D022 Pd$_{3}$In ((110) biaxial strain, ε = +1%) was studied in LDA, where its theoretical E$_{g}$ equals 0.00 eV.

rhombohedral Ba$_{3}$Yb$_{4}$O$_{9}$ [R3] was studied in r2SCAN, where its theoretical E$_{g}$ equals 0.55 eV.

orthorhombic Cu$_{3}$PSe$_{2}$S$_{2}$ [Pmn2$_{1}$] was studied in HSE06, where its theoretical E$_{g}$ equals 1.59 eV.

Within HSE06, rhombohedral Sm$_{6}$IrO$_{12}$ [R$\bar{3}$] (remark: 4f levels left out) is found to have a theoretical E$_{g}$ of 2.13 eV.

A random alloy of La$_{2}$Cu$_{0.75}$Pd$_{0.25}$O$_{4}$ [I4/mmm] was studied in HSE06, where its theoretical E$_{g}$ equals 2.23 eV.

monoclinic BaGeMoO$_{5}$ [C2/c] was studied in HSE06, where its theoretical E$_{g}$ equals 1.21 eV.

monoclinic Y$_{2}$SCl$_{4}$ [C2/c] was studied in HSE06, where its theoretical E$_{g}$ equals 4.59 eV.

Within HSE06, an alpha-BaCu$_{2}$S$_{2}$(001) slab (10.2 Å thick layer) is found to have a theoretical E$_{g}$ of 1.53 eV. Experimentally, bulk BaCu2S2 (α, Pnma) has a band gap of 2.3 eV.

Within HSE06, orthorhombic SiB$_{3}$ [Imma] is found to have a theoretical E$_{g}$ of 2.15 eV. Experimentally, SiB3 (Imma) has a band gap of 2.0 eV (diffuse reflectance).

LiAc4RhO8 [Cmmm] was studied in HSE06, where its theoretical E$_{g}$ equals 1.83 eV.

monoclinic Sr$_{2}$ScWO$_{6}$ [P2$_{1}$/c] was studied in r2SCAN+U, where its theoretical E$_{g}$ equals 1.18 eV.

Within r2SCAN, KAuCl2 [C2/m] is found to have a theoretical E$_{g}$ of 3.93 eV.